Computed values

Formula; Symmetry; Case; Theory; Theoretical bandgap energy [eV]; experiment
Mo2 Te6 W1; C2/m; -; HISS; 0.00; -
Ge1 S1 Se1; I212121; -; hybrid DFT (HSE06); 2.89; -
C3 Ti4 Tl2; P-3m1; -; DFT (r2SCAN); 0.00; -
Au1 Ga1 Pd2 Sc4; R-3m; (10-10)-oriented surface, 4.0 Å slab; r2SCAN+SOC; 0.00; -
Bi2 Cr3 O12; C2/c; -; hybrid DFT (HSE06); 2.60; -
O4 Pt1 Ru1; Cmmm; external pressure of 6 GPa; optPBE-vdW; 0.00; -
Mg2 Se1 Te1; R3m; -; GW (G₀W₀@HSE06); 3.46; -
Mg1 O4 Zn3; P63mc; -; an optimally tuned hybrid with spin-orbit coupling; 4.16; Mg0.25Zn0.75O (alloy, wurtzite, P63mc): band gap = 3.8 eV (film, 300 K, optical absorption)
Ag1 Au1 S1; P21/m; -; WC; 0.67; -
Ba2 O6 Rh1 Ta1; P63/mmc; -; DFT (r2SCAN); 2.27; -
Bi5 O12 Ru2; C2/m; -; hybrid DFT (HSE06); 1.58; -
Br8 Cu1 K3 Na3; C2/m; -; hybrid DFT (HSE06); 1.87; -
O6 Rb2 Se2 Zn1; R-3m; -; DFT (r2SCAN); 4.81; -
As1 Au1 Se2 Y4; P2/m; under uniaxial strain of +1.6% in the [010] direction; hybrid DFT (HSE06); 0.00; -
As2 Ni3 O8; P-1; -; r2SCAN+U; 3.00; -
ScPtCu; I4mm; -; DFT-PBEsol; 0.00; -